First-principles data

rock-salt PbS
functional: GW (G0W0@PBE)
calculated band gap: 0.6 eV
observed: band gap 0.41 eV (direct)

orthorhombic Nb2CaO4 (space group Pmc21)
functional: r²SCAN
volume: 13 Å³/atom
observed: Nb2CaO4 (Pbcm): volume 12.55 Å³/atom (diffraction)

monoclinic Y2TlCl7 (space group Cm)
functional: HSE
calculated least direct gap: 5.35 eV
density: 3.45 g/cm³
energy above competing phases: 42 meV/atom
observed: Y2TlCl7 (phase not stated): density 3.77 g/cm³ (single crystal, 5% Ce-doped)

triclinic Mo4U2K6O21 (space group P-1)
functional: r²SCAN+rVV10
energy of formation: -2.5 eV/atom